{"compound": "NiFeHf", "space_group": "Imma, orthorhombic", "system": "1/1 superlattice", "method": "MACE-MPA-0 (machine-learned potential)", "formation energy [eV per atom]": -0.4}
{"compound": "BeRuV2P2", "space_group": "P-4m2, tetragonal", "method": "r2SCAN+rVV10", "density [g/cm³]": 6.43, "cohesive energy [eV/atom]": 5.30, "states at Fermi level [per eV per atom]": 0.48}
{"compound": "Tl2ReI6", "space_group": "Fm-3m", "method": "r2SCAN+rVV10", "density [g/cm³]": 6.70, "cohesive energy [eV/atom]": 2.73}
{"compound": "PdGd2Se4", "space_group": "I-42d, tetragonal", "method": "r2SCAN", "magnetic moment [μB per atom]": 0.0}
{"compound": "ordered Cs0.5Na0.5FeO2", "space_group": "Pc, monoclinic", "method": "r2SCAN", "theoretical least direct gap [eV]": 2.66}
{"compound": "B32 InNa", "system": "-1.2% (001) biaxial strain", "method": "PBEsol", "lowest optical phonon at the zone centre (negative if imaginary) [cm⁻¹]": 98.65, "resistivity from phonons at 300 K (in the basal plane) [μΩ cm]": 26.08, "resistivity from phonons at 300 K (along c) [μΩ cm]": 23.19, "electron-phonon coupling constant λ": 0.299, "electrons' mean free path at 300 K [nm]": 12.56}
{"compound": "rock-salt hafnium(III) nitride", "method": "vdW-DF", "theoretical band gap [eV]": 0.0, "experimental value": "band gap 0 eV (a metal, no gap)"}
{"compound": "PdCoFe2", "space_group": "Fm-3m, cubic", "method": "PBE", "magnetic moment [μB per atom]": 2.0}
{"compound": "rhombohedral tetraaluminium tricarbide", "system": "under 4 GPa pressure", "method": "PET-OMat-S (machine-learned potential)", "volume [Å³ per atom]": 11, "experimental value": "Al4C3 (R-3m) at ambient pressure: volume 11.42 Å³/atom (diffraction)"}
{"compound": "VBa2SeS4", "space_group": "C2/m, monoclinic", "method": "HSE06", "theoretical band gap [eV]": 1.5}
{"compound": "AuCu3-type Pt3Y", "system": "+1% (001) biaxial strain", "method": "PBEsol", "density of states within about 0.2 eV of the Fermi level [states/eV per atom]": 0.696, "mean Fermi velocity [10⁵ m/s]": 4.014, "Drude plasma energy (mean over directions) [eV]": 4.924, "Drude plasma energy (in the basal plane) [eV]": 4.896, "Drude plasma energy (along c) [eV]": 4.979, "resistivity times mean free path, ρλ (mean over directions) [10⁻¹⁶ Ω m²]": 10.40}
{"compound": "NbS2I2", "space_group": "P-1", "method": "r2SCAN+rVV10", "volume [Å³ per atom]": 29}